Simulation summary

Compound, Space group, Functional, Width of each of Ce³⁺'s two emission bands at 300 K [meV]
Ca2AlF7, Pnma, a calculation of Ce³⁺'s light (PBEsol ΔSCF and a learned potential's force constants), 142